First-principles data

| crystal | symmetry | case | experiment | method | cell volume per atom [Å3/atom] |
|---|---|---|---|---|---|
| AlB2-type MgB2 | P6/mmm, #191 | - | volume = 9.68 Å³/atom (diffraction) | RPBE | 10 |
| rock-salt RbF | Fm-3m | at 3 GPa | RbF (Fm-3m) at ambient pressure: volume = 22.43 Å³/atom (diffraction) | PET-OMAD-S (machine-learned potential) | 20 |
| SrBi2O6 | P-31m, #162 | - | volume = 15.77 Å³/atom (diffraction) | DFT (r2SCAN) | 16 |
| La2Th | Immm, #71 | - | - | DFT (r2SCAN) | 35 |
| BeTe | F-43m | +2% uniaxial strain along [111] | - | PW91 | 23 |
| TiNbCu2 | P-6m2, #187 | - | - | SevenNet-0 (machine-learned potential) | 15 |
| Cs2PtI6 | Fm-3m | - | volume = 40.73 Å³/atom (diffraction) | revTPSS | 43 |
| rock-salt ZrN | - | P = 16 GPa | ZrN (Fm-3m) at ambient pressure: volume = 11.99 Å³/atom (diffraction) | DFT (r2SCAN) | 11 |
| Ca2YOF5 | P3m1, #156 | - | - | DFT (r2SCAN) | 13 |
| Sr2RhSi3 | Fmmm, #69 | - | - | DFT (r2SCAN) | 23 |
| SrAu5 | P6/mmm, #191 | - | volume = 21.10 Å³/atom (diffraction) | r²SCAN+rVV10 | 21 |
| Fe3O4 | I4_1/amd, #141 | - | Fe3O4 (Fd-3m): volume = 10.57 Å³/atom (293 K, diffraction) | r²SCAN+U | 11 |
| ordered Sc0.5Al0.5N | P-4m2, #115 | - | - | SCAN | 12 |
| CaMgZnN2 | P3m1 | - | - | BEEF-vdW | 13 |
| B2 RuGa | - | (110) in-plane biaxial strain of +2% | unstrained RuGa (Pm-3m): volume = 13.64 Å³/atom (diffraction) | DFT (r2SCAN) | 14 |
| NaInSe2 | R-3m | +1.2% biaxial strain in the (0001) plane | unstrained NaInSe2 (R-3m): volume = 23.79 Å³/atom (diffraction) | DFT (PBEsol) | 24 |
| KLiBe2F6 | I4 | - | - | r²SCAN+rVV10 | 14 |
| PON | P3_2, #145 | - | - | hybrid DFT (HSE06) | 11 |
| tetragonal YC2 | I4/mmm | -3% uniaxial strain along [001] | unstrained YC2 (I4/mmm): volume = 13.95 Å³/atom (diffraction) | DFT (PBEsol) | 13 |
| YScGa2N4 | P4mm, #99 | - | - | DFT (LDA) | 11 |
| CaPd2Sn | Fm-3m, #225 | - | - | DFT (PBEsol) | 18 |
| NiAsP | Pmn2_1, #31 | - | - | DFT (r2SCAN) | 15 |
| LaPdTl | P-62m, #189 | - | volume = 24.02 Å³/atom (diffraction) | DFT (r2SCAN) | 25 |
| UNiSi | Pnma, #62 | nonmagnetic calculation | - | DFT (r2SCAN) | 16 |